DFT results

Formula & Symmetry & System & Functional & Volume [Å³/atom] & observed \\
\hline
Sr$_2$GaP$_2$O$_8$F$_2$ & #14 & +1.5% (001) biaxial strain & PET-OMAD-S+D3(BJ) (machine-learned potential) & 12.7 & - \\
LiMgVO$_4$ & #63 & - & r2SCAN & 10.7 & volume = 10.80 Å³/atom (293 K, diffraction) \\
Sn$_2$(BF$_4$)F$_3$ & #62 & - & r2SCAN+rVV10 & 15.2 & Sn2(BF4)F3 (P21/c): volume = 16.80 Å³/atom (diffraction) \\
TiV2S4 & C2/m & - & r2SCAN & 17.1 & - \\
YSiTe$_3$ & #162 & - & MACE-MPA-0+D3(BJ) (machine-learned potential) & 32.0 & - \\
Na$_3$Ni$_2$HfO$_6$ & #12 & - & r2SCAN+U & 10.8 & - \\
ScZr$_2$InB & #123 & - & r2SCAN & 20.2 & - \\
La3PtAg2In3 & P-62m & - & r2SCAN & 25.3 & - \\